1. Y<sub>2</sub>Pt<sub>8</sub>B [Amm2]: r2SCAN formation energy -0.9 eV/atom
2. NiAl<sub>3</sub> [Cmcm]: r2SCAN formation energy -0.4 eV/atom; vs experimental value: NiAl3 (orthorhombic, Pnma): formation enthalpy = -36 kcal/mol (298 K)
3. Cd<sub>11</sub>In [I4<sub>1</sub>/amd]: r2SCAN formation energy 0.0 eV/atom
4. BaNd<sub>2</sub>CuO<sub>5</sub> [P4/mbm]: r2SCAN+rVV10 formation energy -2.9 eV/atom
5. Cs<sub>2</sub>MnP<sub>2</sub>Se<sub>6</sub> [P2<sub>1</sub>/c]: r2SCAN+rVV10 formation energy -0.8 eV/atom
6. LaScAl<sub>4</sub> [R-3m]: r2SCAN formation energy -0.5 eV/atom
7. NaLaRuH<sub>6</sub> [F-43m]: PET-OMAD-S (machine-learned potential) formation energy -0.4 eV/atom
8. C<sub>14</sub>H<sub>15</sub>FN<sub>4</sub>O<sub>4</sub> [P-1]: r2SCAN+rVV10 formation energy -0.3 eV/atom
9. InAlSi<sub>2</sub>S<sub>6</sub> [R3]: r2SCAN formation energy -0.8 eV/atom
10. Mg3Ga2O6 [Pmma], no spin: r2SCAN formation energy -2.6 eV/atom
11. AgGaTeS [I2<sub>1</sub>2<sub>1</sub>2<sub>1</sub>]: r2SCAN+rVV10 formation energy -0.4 eV/atom
12. Rb<sub>2</sub>Be<sub>3</sub>S<sub>4</sub> [Ibam]: r2SCAN formation energy -1.3 eV/atom
13. Li2PuMo2O10 [P-1]: r2SCAN formation energy -2.4 eV/atom
14. HfCdZn4 [F-43m], no spin: r2SCAN formation energy 0.0 eV/atom
15. InAl<sub>4</sub>Sb<sub>5</sub> [Imm2]: OFR2 (remark: doubtful: it includes the strain energy of another functional's geometry) formation energy -0.2 eV/atom
16. NdNi2Sb2 [I4/mmm]: r2SCAN formation energy -0.6 eV/atom
17. Fe<sub>3</sub>InN [Pm-3m]: r2SCAN formation energy 0.0 eV/atom
18. KPdZrF<sub>7</sub> [Pnna]: r2SCAN formation energy -3.1 eV/atom
19. titanite-type CaSi2O5 [C2/c]: r2SCAN formation energy -3.1 eV/atom; vs experimental value: CaSi2O5 (P-1): formation enthalpy = -2483 kJ/mol (by high-temperature oxide melt calorimetry)
20. BaBi<sub>2</sub>Se<sub>4</sub> [Cmcm]: r2SCAN+rVV10 formation energy -1.0 eV/atom
21. MnAl<sub>2</sub> [I4/mmm], treated as non-magnetic: r2SCAN formation energy -0.1 eV/atom
22. Po3TeO8 [Ia-3]: HSE06 formation energy -0.8 eV/atom
23. BaPd<sub>2</sub>Bi<sub>2</sub> [P2<sub>1</sub>/m]: r2SCAN+rVV10 formation energy -0.7 eV/atom
24. Sc<sub>2</sub>Ge<sub>3</sub>S<sub>3</sub>Te<sub>3</sub> [R3m]: MS1 (remark: doubtful: it includes the strain energy of another functional's geometry) formation energy -0.7 eV/atom